{"compound": "MnP-type WP", "space_group": "Pnma, no. 62", "method": "anisotropic Eliashberg theory in PBEsol", "T_c obtained by solving the anisotropic Eliashberg equations [K]": 0.7, "experiment": "superconducting temperature 0.84 K (by electrical resistivity, on a single crystal)"}
{"compound": "Ni2PtSi", "space_group": "I4/mcm", "method": "anisotropic Eliashberg theory in PBEsol", "T_c obtained by solving the anisotropic Eliashberg equations [K]": 0.0}
{"compound": "Be2Cu3Li", "space_group": "P4/mmm, no. 123", "method": "anisotropic Eliashberg theory in PBEsol", "T_c obtained by solving the anisotropic Eliashberg equations [K]": 0.0}
{"compound": "Li3Sc3Ge2As", "space_group": "P-62m", "method": "anisotropic Eliashberg theory in PBEsol", "T_c obtained by solving the anisotropic Eliashberg equations [K]": 6.3}
{"compound": "PbTh", "space_group": "Fm-3m, no. 225", "method": "anisotropic Eliashberg theory in PBEsol", "T_c obtained by solving the anisotropic Eliashberg equations [K]": 0.0}
{"compound": "AgNb5Hf2", "space_group": "P4/mmm, no. 123", "method": "anisotropic Eliashberg theory in PBEsol", "T_c obtained by solving the anisotropic Eliashberg equations [K]": 7.4}
{"compound": "Heusler AlZrNi2", "method": "anisotropic Eliashberg theory in PBEsol", "T_c obtained by solving the anisotropic Eliashberg equations [K]": 5.5}
{"compound": "AuPd3H", "space_group": "Pm-3m, no. 221", "method": "anisotropic Eliashberg theory in PBEsol", "T_c obtained by solving the anisotropic Eliashberg equations [K]": 0.0}
{"compound": "In5Y2Ge", "space_group": "Pmmm, no. 47", "method": "anisotropic Eliashberg theory in PBEsol", "T_c obtained by solving the anisotropic Eliashberg equations [K]": 0.1}
{"compound": "Bi2Sn2Na", "space_group": "R-3m, no. 166", "method": "anisotropic Eliashberg theory in PBEsol", "T_c obtained by solving the anisotropic Eliashberg equations [K]": 2.2}
{"compound": "Ga3V", "space_group": "I4/mmm, no. 139", "method": "anisotropic Eliashberg theory in PBEsol", "T_c obtained by solving the anisotropic Eliashberg equations [K]": 0.0}
{"compound": "SbPo", "space_group": "Fm-3m, no. 225", "method": "anisotropic Eliashberg theory in PBEsol", "T_c obtained by solving the anisotropic Eliashberg equations [K]": 3.1}